DFT results

r²SCAN+U predicts that Na₃Fe(SO₄)₃ (R3̄) has a bulk over shear modulus of 2.31, a longitudinal sound speed of 4.96 km/s, a transverse sound speed of 2.60 km/s, a mean sound speed of 2.90 km/s, a Debye temperature of 373 K and a minimum lattice thermal conductivity of 1.1 W/(m K).
r²SCAN+rVV10 predicts that Pb₃SnSe₄ (P4/mmm) has a mean Bader basin volume (Pb) of 25.4 Å³, a mean Bader basin volume (Sn) of 24.5 Å³ and a mean Bader basin volume (Se) of 31.7 Å³.
r2SCAN gives Hf₈ON₂ (C2/m) a states at the Fermi level of 0.43 per eV per atom.
r²SCAN+rVV10 gives C2/c Nb2O5(111) on Pnma Sr3SiO(010) a work of separation of 1.97 J/m², a shortest distance across of 1.89 Å and an interface dipole of 2.42 eV.
revPBE predicts that Ca₃Fe₂Si₃O₁₂ garnet has an isotropic shear modulus of 70.6 GPa, an isotropic Young's modulus of 178 GPa, an isotropic Poisson's ratio of 0.263, an elastic constant C11 of 224 GPa, an elastic constant C12 of 75.9 GPa and an elastic constant C13 of 75.9 GPa. Experimentally, it has a shear modulus of 90 GPa (andradite garnet), a C11 of 289 GPa (andradite, garnet, single crystal, 298 K, 96 mol% andradite) and a C12 of 92 GPa (andradite, garnet, single crystal, 298 K, 96 mol% andradite).
r2SCAN predicts that IrAlSi (Amm2) has a mean Bader charge (Ir) of -2.82 e, a mean Bader charge (Al) of 2.11 e and a mean Bader charge (Si) of 0.70 e.
r2SCAN gives Sc5Ge3 (P63/mcm) a permittivity at 633 nm (ε1) of 5.1 and a permittivity at 633 nm (ε2) of 20.
HSE06+D3(BJ) predicts that sphalerite-type cadmium selenide has a volume of 27.7 Å³/atom. In experiments on CdSe (P63mc), the volume is 28.05 Å³/atom (diffraction).
r²SCAN+U+rVV10 gives CuV2F12 (P-1) a nearest neighbours (V–F) of 1.71 Å and a nearest neighbours (Cu–F) of 1.90 Å.
HSE06 gives K₅AuF₈ (I4̄) a computed band gap of 3.79 eV.
r2SCAN gives CoCr₂SeS₃ (Imm2) an elastic constant (C11) of 151 GPa, an elastic constant (C12) of 47.4 GPa, an elastic constant (C13) of 63.5 GPa, an elastic constant (C22) of 153 GPa, an elastic constant (C23) of 65.3 GPa and an elastic constant (C33) of 133 GPa.
r²SCAN+U predicts that CaNi(CO3)2 (R-3) (at 600 K) has a lattice thermal conductivity (a) of 3.7 W/(m K), a lattice thermal conductivity (b) of 3.7 W/(m K) and a lattice thermal conductivity (c) of 3.0 W/(m K).
r²SCAN+rVV10 with HSE06 band edges gives the S vacancy in WMo₃Se₂S₆ (P6̄m2) (2g site at (0, 0, 0.31)) a zero phonon line (hole capture at charge -1) of 0.85 eV, a relaxation energy (hole capture at charge -1) of 0.06 eV, an emission peak if radiative (hole capture at charge -1) of 0.78 eV and an emission width at 300 K (hole capture at charge -1) of 0.14 eV.
LDA predicts that HfZrNi2Au (Cmmm) (-1% biaxial strain in the (001) plane) (remark: doubtful) has a density of states within about 0.2 eV of the Fermi level of 0.609 states/eV per atom.
PBEsol predicts that Au3Cu7 (C2/m) has a density of states within about 0.2 eV of the Fermi level of 0.284 states/eV per atom.
r2SCAN gives Sr2Pt4GaGe3 (P-4m2) (remark: metallic, and in good metals electrons carry most of the heat) a bulk over shear modulus of 4.54, a longitudinal sound speed of 3.69 km/s, a transverse sound speed of 1.52 km/s, a mean sound speed of 1.72 km/s, a Debye temperature of 190 K and a minimum lattice thermal conductivity of 0.51 W/(m K).